Ca8Rh2Ir in Cm was studied in r²SCAN, where its cell volume per atom equals 29.0 Å^3/atom.
Within r²SCAN, KLiSeO$_3$·2H$_2$O in P1 is found to have a cell volume per atom of 12.1 Å^3/atom.
TiTaRe4 in F-43m was studied in SevenNet-0 (machine-learned potential), where its cell volume per atom equals 16.5 Å^3/atom.
μ-Nb$_7$Ni$_6$ (-1% uniaxial strain along [1-100]) was studied in r²SCAN, where its cell volume per atom equals 14.2 Å^3/atom.
When LaN (Fm-3m) is measured, the volume is 18.30 Å³/atom (diffraction). Within r²SCAN, rock-salt LaN is found to have a cell volume per atom of 18.7 Å^3/atom.
Experiment gives In2O3 (R-3c) at ambient pressure a volume of 12.61 Å³/atom (diffraction). In$_2$O$_3$ in P6$_3$/mmc (at 4 GPa) was studied in mBEEF, where its cell volume per atom equals 13.2 Å^3/atom.
Within r²SCAN, Cr5CoGa3 in P4/nmm is found to have a cell volume per atom of 13.2 Å^3/atom.
NbV$_7$O$_8$ in I$\bar{4}$2m was studied in HSE, where its cell volume per atom equals 10.0 Å^3/atom.
γ-Ge$_3$N$_4$ was studied in LAK, where its cell volume per atom equals 10.2 Å^3/atom.
CrP$_4$O$_{11}$ in P$\bar{1}$ was studied in r²SCAN+U, where its cell volume per atom equals 13.1 Å^3/atom.
MgFeTeO6 in P312 was studied in r²SCAN+U, where its cell volume per atom equals 11.0 Å^3/atom.
Within r²SCAN, Au$_2$CuSn in Fm$\bar{3}$m (at 2 GPa) is found to have a cell volume per atom of 17.4 Å^3/atom.
ScAl3S4F4 in P3m1 was studied in rVV10, where its cell volume per atom equals 20.2 Å^3/atom.
MnBeZn$_2$S$_4$ in I$\bar{4}$2m was studied in r²SCAN, where its cell volume per atom equals 18.7 Å^3/atom.
Within PET-OMAD-S (machine-learned potential), Sr2Ca2Sb2Se in I4/mmm is found to have a cell volume per atom of 33.8 Å^3/atom.
Within r²SCAN, YbHCl in P4/nmm is found to have a cell volume per atom of 16.2 Å^3/atom.
When unstrained Pt (Fm-3m) is measured, the volume is 15.08 Å³/atom (diffraction). Within r²SCAN, fcc Pt (+3% uniaxial strain along [111]) is found to have a cell volume per atom of 15.4 Å^3/atom.
Within r²SCAN+U, CuNi$_2$Mn$_3$(PO$_4$)$_6$ in P1 is found to have a cell volume per atom of 11.4 Å^3/atom.
Within r²SCAN, ScHf$_3$Rh$_4$ in Pmmm is found to have a cell volume per atom of 17.1 Å^3/atom.
Within r²SCAN+rVV10, C$_{15}$H$_{20}$Cl$_2$NRh in P2$_1$/m is found to have a cell volume per atom of 9.4 Å^3/atom.
Within GGA-PBEsol, MgPt2Al in I4/mmm is found to have a cell volume per atom of 14.7 Å^3/atom.
Experimentally, unstrained Ca2Ta2O7 (Fd-3m) has a volume of 12.67 Å³/atom (diffraction). Within GGA-PBEsol, cubic pyrochlore Ca$_2$Ta$_2$O$_7$ (-4.5% uniaxial strain along [111]) is found to have a cell volume per atom of 12.5 Å^3/atom.
Within r²SCAN, Li$_4$Y$_3$BiSe$_8$ in R$\bar{3}$m is found to have a cell volume per atom of 23.5 Å^3/atom.
Within GGA-PBEsol, Ti$_3$NbC$_2$N$_2$ in R$\bar{3}$m is found to have a cell volume per atom of 9.9 Å^3/atom.